Calculations on TiTaNb2C4 (P4/mmm) with DFT (PBEsol) yield a minimum optical phonon frequency ω_min at the Γ point (imaginary modes negative) of 179.6 1/cm, an e-ph resistivity at 300 K (I ∥ ab) of 16.01 uOhm cm, a c-axis ρe-ph at 300 K of 15.69 uOhm cm, an electron-phonon interaction constant lambda of 0.604 and an electron mean free path λ (300 K) of 5.263 nm.
Calculations on GaAl₂P₂N (#8) with DFT (PBEsol) yield a minimum optical phonon frequency ω_min at the Γ point (imaginary modes negative) of 116.5 1/cm, a direction-averaged lattice contribution to the thermal conductivity at 300 K of 32.23 W/mK and an average lattice thermal conductivity of the isotopically pure crystal at 300 K of 32.92 W/mK.
Calculations on Si (elemental silicon) (#12) (+3.6% uniaxial strain along [100], other dimensions held) with GFN1-xTB (tight binding) yield a minimum optical phonon frequency ω_min at the Γ point (imaginary modes negative) of 94.97 1/cm.
With DFT (PBE), we obtain for Ca₂ZnN₂ (#139) (at 4 GPa) a minimum optical phonon frequency ω_min at the Γ point (imaginary modes negative) of 158.4 1/cm.
With DFT (PBE), we obtain for ordered Na₀.₅K₀.₅Cl₀.₅I₀.₅ (#160) (at 2 GPa) a minimum optical phonon frequency ω_min at the Γ point (imaginary modes negative) of 82.70 1/cm and an ε∞ (isotropic average) of 2.917.
Calculations on SrPbZr₂O₆ (#121) with DFT (PBEsol) yield a minimum optical phonon frequency ω_min at the Γ point (imaginary modes negative) of -92.12 1/cm.
With DFT (r2SCAN), we obtain for TaNbC (#156) a minimum optical phonon frequency ω_min at the Γ point (imaginary modes negative) of 142.6 1/cm.
With PET-MAD-S 1.6 (machine-learned potential), we obtain for marcasite-type ruthenium diarsenide (-1% biaxial strain in the (001) plane) a minimum optical phonon frequency ω_min at the Γ point (imaginary modes negative) of 131.8 1/cm, a direction-averaged lattice contribution to the thermal conductivity at 300 K of 33.61 W/mK and an average lattice thermal conductivity of the isotopically pure crystal at 300 K of 36.33 W/mK. Experiment gives unstrained RuAs2 (Pnnm) a thermal conductivity of 16 W/(m K) (polycrystal, 295 K, laser flash).
With DFT (PBEsol), we obtain for BN (F-43m) (-4.5% biaxial strain in the (001) plane, other dimensions held) a minimum optical phonon frequency ω_min at the Γ point (imaginary modes negative) of 1157 1/cm.
With PET-OMAD-S (machine-learned potential), we obtain for cubic dilithium sulfide a minimum optical phonon frequency ω_min at the Γ point (imaginary modes negative) of 331.2 1/cm.
With GFN1-xTB (tight binding), we obtain for zincblende gallium monoarsenide (#216) (-4.5% uniaxial strain along [111]) a minimum optical phonon frequency ω_min at the Γ point (imaginary modes negative) of 215.3 1/cm.
Calculations on NbC₂ (niobium dicarbide) (#191) with DFT (PBEsol) yield a minimum optical phonon frequency ω_min at the Γ point (imaginary modes negative) of -631.6 1/cm.